Simulation summary

Task: estimate the a learned potential, harmonic, at constant volume, on a structure that the potential relaxed and DFT didn't result for MgNi2P2 (No. 139).
Answer: harmonic vibrational heat capacity at T = 298 K using a machine-learning force field (MLFF) 110.5 J/(mol K)

Task: estimate the PET-OMAD-S (machine-learned potential) result for TaW2Mo (No. 47).
Answer: min. optical phonon freq. at Γ (imag. as negative) 139.2 cm-1, mean coefficient of linear thermal expansion at T = 300 K 5.178 ppm/K, overall Grueneisen parameter (T = 300 K) 1.641, isobaric heat capacity C_p at T = 300 K 95.24 J/(mol K) and entropy (298.15 K) 130.96 J/(mol K)

Task: estimate the DFT-LDA result for Sc2AsP (No. 123).
Answer: mean coefficient of linear thermal expansion at T = 300 K 9.510 ppm/K, overall Grueneisen parameter (T = 300 K) 1.469, isobaric heat capacity C_p at T = 300 K 91.08 J/(mol K) and entropy (298.15 K) 102.20 J/(mol K)

Q: What does DFT (PBEsol) give for AlIn3N4 (No. 8)?
A: The mean coefficient of linear thermal expansion at T = 300 K is 3.595 ppm/K, the overall Grueneisen parameter (T = 300 K) is 0.725, the isobaric heat capacity C_p at T = 300 K is 150.24 J/(mol K) and the entropy (298.15 K) is 159.60 J/(mol K).

Q: What does PET-OMAD-S (machine-learned potential) give for Nb3Ir (No. 223)?
A: The min. optical phonon freq. at Γ (imag. as negative) is 107.5 cm-1, the mean coefficient of linear thermal expansion at T = 300 K is 6.402 ppm/K, the overall Grueneisen parameter (T = 300 K) is 1.665, the isobaric heat capacity C_p at T = 300 K is 96.56 J/(mol K) and the entropy (298.15 K) is 142.92 J/(mol K).

Measurements on NaBr (Fm-3m) find a linear thermal expansion coefficient of 42 10⁻⁶/K (rocksalt, 293 K), a Grüneisen parameter of 1.55 (NaCl structure, high-temperature limit), a heat capacity of 51.38 J/(mol K) (298 K) and a standard entropy of 86.8 J/(mol K) (298.15 K, evaluated compilation).
Task: estimate the DFT-LDA result for rock-salt NaBr.
Answer: mean coefficient of linear thermal expansion at T = 300 K 34.44 ppm/K, overall Grueneisen parameter (T = 300 K) 1.664, isobaric heat capacity C_p at T = 300 K 50.84 J/(mol K) and entropy (298.15 K) 82.46 J/(mol K)

As measured, ZnS (sphalerite, F-43m) at ambient pressure has a standard entropy of 57.7 J/(mol K) (298.15 K).
Q: What does PET-OMAD-S (machine-learned potential) give for wurtzite ZnS (No. 186) (external pressure of 10 GPa)?
A: The entropy (298.15 K) is 55.84 J/(mol K).

Task: estimate the PET-OMAD-S (machine-learned potential) result for ScCu2Si2 (No. 139).
Answer: min. optical phonon freq. at Γ (imag. as negative) 128.9 cm-1, mean coefficient of linear thermal expansion at T = 300 K 11.80 ppm/K, overall Grueneisen parameter (T = 300 K) 1.671, isobaric heat capacity C_p at T = 300 K 112.75 J/(mol K) and entropy (298.15 K) 134.85 J/(mol K)

Q: What does DFT (PBEsol) give for CaCu5-type LaCu5 (No. 191)?
A: The min. optical phonon freq. at Γ (imag. as negative) is 30.47 cm-1, the mean coefficient of linear thermal expansion at T = 300 K is 14.10 ppm/K, the overall Grueneisen parameter (T = 300 K) is 1.783, the isobaric heat capacity C_p at T = 300 K is 149.28 J/(mol K) and the entropy (298.15 K) is 222.90 J/(mol K).

Task: estimate the r2SCAN, harmonic, at constant volume result for CsLaO2 (P63/mmc).
Answer: harmonic phonon specific heat C_ph at 298 K using the r2SCAN functional 91.2 J/(mol K)

Task: estimate the DFT (PBEsol) result for AgCuAl (No. 216).
Answer: min. optical phonon freq. at Γ (imag. as negative) 173.8 cm-1, mean coefficient of linear thermal expansion at T = 300 K 14.48 ppm/K, overall Grueneisen parameter (T = 300 K) 1.819, isobaric heat capacity C_p at T = 300 K 73.14 J/(mol K) and entropy (298.15 K) 109.17 J/(mol K)

Task: estimate the DFT (PBEsol) result for Ca4TeS3 (No. 221).
Answer: average high-frequency dielectric constant 5.668, mean coefficient of linear thermal expansion at T = 300 K 16.26 ppm/K, overall Grueneisen parameter (T = 300 K) 1.664, isobaric heat capacity C_p at T = 300 K 192.40 J/(mol K), entropy (298.15 K) 260.72 J/(mol K) and mean long-wavelength refractive index 2.381